Calculated properties

* AgCuPt (F-43m): PBEsol intraband plasma frequency ω<sub>p</sub> (isotropic average) 2.824 eV, direction-averaged ρλ 22.77 10⁻¹⁶ Ω m², isotropic Poisson ratio (VRH) 0.409, longitudinal wave speed c<sub>L</sub> in a polycrystal 3.839 km s⁻¹, speed of sound (shear waves, polycrystal) 1.508 km s⁻¹, Debye temperature derived from elastic moduli 201.2 K
* Sr3CaZn2N4 (Amm2): PBEsol bulk modulus K 75 GPa
* BeWO4 (P21/c): r2SCAN magnetic moment 0.00 μB per atom
* Mg<sub>3</sub>B<sub>2</sub>N<sub>4</sub> (Ibam, No. 72): r2SCAN theoretical density 1.92 g/cm^3, E<sub>compound</sub> − E<sub>competing</sub> phases 45 meV per atom, atomisation energy per atom 5.16 eV/atom
* Cs2TiBr6 (Fm-3m): r2SCAN+rVV10 magnetic moment 0.00 μB per atom
* TiNiP (Pnma, No. 62): PBEsol+DMFT at 600 K with a fixed double counting, paramagnetic energy gap from paramagnetic DMFT 0.0 eV, effective mass enhancement from dynamical mean-field theory 1.2, DMFT electronic specific heat coefficient per formula unit 5.6 mJ/(mol K²), largest single-axis instantaneous local moment from dynamical mean-field theory 1.63 μ_B, max. long-lived local moment m<sub>z</sub> (DMFT, PM phase) 0.2 μ_B
* Gd<sub>2</sub>PtTl (P4/mmm, No. 123): r2SCAN calculated band gap 0.00 eV
* ordered NaBr<sub>0.25</sub>Cl<sub>0.75</sub> (Pm-3m, No. 221): PBE calculated band gap 4.88 eV
* Li<sub>4</sub>Ga<sub>3</sub>H<sub>12</sub>(BH<sub>4</sub>) (Pmm2, No. 25): r2SCAN formation energy -0.18 eV/atom
* Cu<sub>4</sub>OS (110) surface (P-43m, No. 215), 9.6 Å thick layer: LAK surface EA 5.01 eV
* CsCa<sub>2</sub>Cl<sub>5</sub> (I4/mcm, No. 140): r2SCAN+rVV10 volume per atom 27.4 Å³ per atom
* Dy<sub>4</sub>Ir<sub>7</sub>Sn<sub>6</sub> (R-3m, No. 166): r2SCAN volume per atom 20.6 Å³ per atom
* Sn<sub>2</sub>Ge (Fm-3m, No. 225): PBEsol lowest Γ-point phonon frequency excluding acoustic modes (imaginary reported as negative) 90.86 1/cm
* TlScO<sub>2</sub> (R-3m, No. 166): r2SCAN calculated band gap 1.09 eV
* SbNbTe5 (Pm): PBEsol directionally averaged hole effective mass (harmonic mean) 0.406 m₀
* LiAlSi<sub>2</sub>N<sub>4</sub> (I-42m, No. 121): r2SCAN volume per atom 9.5 Å³ per atom
* Rb<sub>2</sub>CuScF<sub>6</sub> (Fm-3m, No. 225): r2SCAN volume per atom 15.4 Å³ per atom
* KB<sub>2</sub>F<sub>7</sub> (R-3, No. 148): r2SCAN theoretical density 2.42 g/cm^3, E<sub>compound</sub> − E<sub>competing</sub> phases 37 meV per atom, atomisation energy per atom 5.05 eV/atom
* NbSiC2 (R3m): PET-OMAD-S (machine-learned potential) lowest Γ-point phonon frequency excluding acoustic modes (imaginary reported as negative) 139.9 1/cm
* LiCaBi (Pnma, No. 62): HSE06+D3 formation energy -1.02 eV/atom
* LiBeAs (P4/nmm): r2SCAN theoretical density 3.49 g/cm^3, E<sub>compound</sub> − E<sub>competing</sub> phases -121 meV per atom, atomisation energy per atom 3.33 eV/atom; vs experiment: density = 3.41 g/cm³ (ZrSiS type, single crystal)
* C54 TiSi<sub>2</sub> (Fddd, No. 70), under biaxial strain of -1% in the (001) plane: r2SCAN electronic density of states near the Fermi level (within about 0.2 eV) 0.341 states/eV per atom, intraband plasma frequency ω<sub>p</sub> (isotropic average) 5.368 eV, direction-averaged ρλ 12.02 10⁻¹⁶ Ω m², E<sub>strained</sub> − E<sub>unstrained</sub> 3.159 meV per atom, mean in-plane stress (negative in compression) -3.683 GPa; vs experiment: unstrained TiSi2 (Fddd): plasma energy = 4.2 eV (Drude fit to optical constants)
* C15 NaPt<sub>2</sub> (100) surface: r2SCAN surface energy γ 1.41 J m⁻²
* ordered Sc<sub>0.5</sub>In<sub>0.5</sub>N (R-3m, No. 166), under biaxial strain of +2.4% in the (10-10) plane: PBEsol longitudinal wave speed c<sub>L</sub> in a polycrystal 6.784 km s⁻¹, speed of sound (shear waves, polycrystal) 3.859 km s⁻¹, Debye temperature derived from elastic moduli 553.8 K